First-principles data

rock-salt SrSe (Fm-3m) by rSCAN → direction-averaged hole mass m_h (harmonic mean) 0.462 m_e
rock-salt strontium sulfide, uniaxial [001] strain of +1%, laterally clamped by LAK → direction-averaged hole mass m_h (harmonic mean) 0.610 m_e, strain energy E_s 0.803 meV atom⁻¹, uniaxial stress (+ tensile, − compressive) 1.149 GPa
wurtzite ZnO (P63mc) by PBEsol → direction-averaged hole mass m_h (harmonic mean) 0.409 m_e, VRH shear modulus G 39.45 GPa, E_Hill 108.6 GPa, elastic stiffness coefficient c11 203.1 GPa, elastic stiffness coefficient c12 126.7 GPa; vs experiment: hole mass 0.59 m_e (overall value), shear modulus 45.55 GPa (wurtzite, single crystal, 293 K, Hill average from single-crystal constants, ultrasonic pulse), Young's modulus 123 GPa (298 K, isotropic average from single-crystal elastic constants), C11 209.7 GPa (single crystal), C12 118 GPa (wurtzite, single crystal)
AlB3P4 (P-43m) by GFN1-xTB (tight binding) → direction-averaged hole mass m_h (harmonic mean) 0.161 m_e
rock-salt barium oxide by PBE → direction-averaged hole mass m_h (harmonic mean) 1.075 m_e, VRH shear modulus G 36.02 GPa, E_Hill 92.13 GPa, elastic stiffness coefficient c11 118.2 GPa, elastic stiffness coefficient c12 45.13 GPa; vs experiment: shear modulus 36 GPa (cubic, single crystal, 298 K, Hill average from single-crystal moduli), C11 126 GPa, C12 50 GPa (experimental value quoted from Madelung's handbook)
In8GeSiO16 (P-1), external pressure of 2 GPa by TPSS (remark: doubtful) → direction-averaged hole mass m_h (harmonic mean) 5.144 m_e
berndtite (tin disulfide) (P-3m1), biaxially strained by -0.5% in the (0001) plane by PBE+D3 → direction-averaged hole mass m_h (harmonic mean) 1.472 m_e, strain energy E_s 0.552 meV atom⁻¹, mean in-plane stress (negative in compression) -0.751 GPa
Ba3PbSe4 (Pm-3m) by LDA (remark: doubtful) → direction-averaged hole mass m_h (harmonic mean) 0.201 m_e
lithium nitrate (R-3c) by LDA → direction-averaged hole mass m_h (harmonic mean) 3.126 m_e
Zr3TiO6Se2 (Pm), at 3 GPa by LDA → direction-averaged hole mass m_h (harmonic mean) 0.516 m_e
6H-silicon carbide, biaxially strained by +2% in the (0001) plane by PBEsol → direction-averaged hole mass m_h (harmonic mean) 0.507 m_e, mean in-plane stress (negative in compression) 10.96 GPa; vs experiment: unstrained SiC (6H, P63mc): hole mass 1 m_e
Cu2GaAlO4 (P-3m1) by PBE (remark: doubtful) → direction-averaged hole mass m_h (harmonic mean) 7.439 m_e